DFT results

formula; space group; system; measured; functional; remark; result
Ba3CaSn2O6; P-3m1; electrons; -; r²SCAN + spin-orbit coupling; -; (S²σ/τ)_max at T = 300 K subject to abs(S) ≥ 100 μV/K 10 ×10¹⁰ W/(m K² s)
monoclinic CaGeBr4; C2, no. 5; -; -; r²SCAN+rVV10; -; "electron effective mass me* along the b direction 0.29 m₀; electron effective mass along a direction 16° from [10−1] 0.84 m₀; electron effective mass along a direction 25° from [101] 2.0 m₀"
triclinic K2MgMo2O8·2H2O; P-1, no. 2; -; -; r2SCAN; -; volume per atom 13.1 A^3/atom
CaF2(110) grown on LaTaO4(001), coincidence cell 2; -; -; -; r²SCAN+rVV10; -; "work of separation 1.43 J/m2; shortest distance across the interface 2.14 Å; dipole-induced potential shift at the interface -0.668 eV"
monoclinic Sr3Pd2Al4; C2/m, no. 12; -; -; r2SCAN; -; "Drude plasma energy ħΩ_p 3.32 eV; rms electron group velocity at EF 4.39 ×10⁵ m/s; electrical resistivity times electron MFP 21.5 ×10⁻¹⁶ Ω m²; minimum plasma frequency 2.20 eV; highest plasma frequency ωp in any direction 4.51 eV; resistivity–mean free path product along the best axis 12.3 ×10⁻¹⁶ Ω m²"
RbMgUCl6; P-31c; -; -; r²SCAN+U; -; "electron DOS mass mde 9.8 m₀; Nc at 300 K 7.7e+20 cm^-3; spacing of the two lowest conduction bands in the spin channel of the CBM 0.00 eV; energy distance to the bottom of the conduction band of opposite spin 0.33 eV; hole density-of-states effective mass 41 m₀; valence-band effective DOS at 300 K 6.5e+21 cm^-3"
Ca2MgPd5Ga2; P4/mbm; -; -; r2SCAN; -; "unscreened free-electron (Drude) plasma energy 4.43 eV; lowest principal unscreened plasma frequency 3.56 eV; lowest plasmon frequency 8.24 eV; LSPR quality factor −ε′/ε″ (λ = 633 nm) 0.78; solar absorptance of an opaque sample 33 %; luminous transmittance T_lum for a 10 nm thin film 38 %"
orthorhombic Y6RuIr5; Immm, no. 71; -; -; r2SCAN; -; "interband part of Im ε(ω) at a photon energy of 0.5 eV 122; interband part of Im ε(ω) at a photon energy of 0.75 eV 69; interband part of Im ε(ω) at a photon energy of 1 eV 41; interband part of Im ε(ω) at a photon energy of 1.25 eV 25; interband part of Im ε(ω) at a photon energy of 1.5 eV 17; interband part of Im ε(ω) at a photon energy of 2 eV 8.9"
titanite-type CaAlTaO5; -; point defect Si(Al), growth conditions most conducive to defect formation; -; r²SCAN with HSE06 band edges; further charges may be stable; defect formation energy at mid-gap -1.26 eV
YNi3; P3m1; -; YNi3 (R-3m): ordered moment 0.065 μB (for Ni, neutron diffraction), saturation moment per atom 0.04 μB; r2SCAN; the magnetic order is undecided; "maximum local magnetic moment 0.54 μB; μ_0M_s 0.13 T; magnitude of the spin polarisation P at the Fermi energy 42 %; magnetic energy difference ΔE = E_other − EFM (lowest-energy other order) 3 meV per magnetic atom"
monoclinic GePO3F; P21/c, no. 14; -; -; r²SCAN+rVV10 shifted to the HSE06 gap; -; "refractive index n for 589 nm light polarised at 20° to the c axis 1.69; index of refraction along b at a wavelength of 589 nm 1.71; refractive index for 589 nm light polarised at an angle of 31° to the a-axis 1.74"
GaAl3O6; P-1; F on O's site, site 2i at 0.12 0.83 0.67; -; r²SCAN with HSE06 band edges; further charges may be stable; "number of unpaired electrons in the +1 charge state 0.00; number of unpaired electrons in the 0 charge state 1"
BaOsSi; P4/nmm; -; -; PBEsol; -; "crystal density 7.65 g/cc; E_compound − E_competing phases -9 meV per atom; electronic density of states at the Fermi level N(EF) 0.59 per eV per atom"
tetragonal Co2RhGa4; I4/mmm, no. 139; -; -; r2SCAN; -; "interband part of Im ε(ω) at a photon energy of 0.5 eV 41; interband part of Im ε(ω) at a photon energy of 0.75 eV 53; interband part of Im ε(ω) at a photon energy of 1 eV 22; interband part of Im ε(ω) at a photon energy of 1.25 eV 17; interband part of Im ε(ω) at a photon energy of 1.5 eV 19; interband part of Im ε(ω) at a photon energy of 2 eV 17"
monoclinic ordered Ba0.5Sr0.5La2BeO5; P21, no. 4; -; -; r2SCAN; -; "crystal density 6.48 g/cc; E_compound − E_competing phases 31 meV per atom; E_coh 6.45 eV atom⁻¹"
CrSb2S6; C2/m; -; -; r²SCAN+rVV10; -; "3d orbital population per Cr atom (occupied states) 4.7; centre of gravity of the occupied Cr 3d states with respect to the Fermi energy -2.61 eV; 5s orbital population per Sb atom (occupied states) 1.6; centre of gravity of the occupied Sb 5s states with respect to the Fermi energy -10.34 eV; 5p orbital population per Sb atom (occupied states) 2.4; 3p orbital population per S atom (occupied states) 4.5"
(103) tetragonal Sr2TeF2 surface; I4/mmm, no. 139; -; -; r2SCAN; -; γ_surf 0.49 J/m2
clinopyroxene CaMgGe2O6; -; -; -; r2SCAN; -; "shear elastic modulus 58.6 GPa; Young's modulus (Y) 148 GPa; ν 0.27; crystal density 4.28 g/cc; inverse volume compressibility 103 GPa; universal anisotropic index 0.36"
monoclinic Ga3AlN3As; Pm, no. 6; lattice parameters set to In3AlN3As values; -; LDA; -; calculated bandgap energy 0.00 eV
costibite CoSbS; -; -; CoSbS (phase not stated): band gap 0.69 eV (from high-temperature resistivity, resistivity Arrhenius fit); HSE06; -; calculated bandgap energy 0.61 eV
AcCuTeO6; P312; +1.2% shear strain between [11-20] and [0001]; -; MACE-MPA-0 (machine-learned potential); -; "strain energy Es 0.298 meV per atom; stress in shear 0.562 GPa"
(102) orthorhombic Y2PdCuAl4 surface; Amm2, no. 38; terminated by a half-occupied layer of Y over Y, Al and CuAl; -; r2SCAN; -; work function φ 2.87 eV
rhombohedral Zr8C5; R-3m, no. 166; -; -; r2SCAN; -; "spectral reflectance R(λ) at 450 nm 37 %; spectral reflectance R(λ) at 550 nm 40 %; spectral reflectance R(λ) at 633 nm 45 %; spectral reflectance R(λ) at 650 nm 46 %"
Cd4MnTe5; I-4; -; -; r²SCAN+rVV10; -; "electric field gradient Vzz at Cd -0.44 ×10²¹ V/m²; (Vxx − Vyy)/Vzz at the Cd site 0.98; electric field gradient Vzz at Mn 0.086 ×10²¹ V/m²; (Vxx − Vyy)/Vzz at the Mn site 0.00; magnitude of the Mn quadrupole coupling constant 0.689 MHz; highest NQR transition frequency for Mn 0.207 MHz"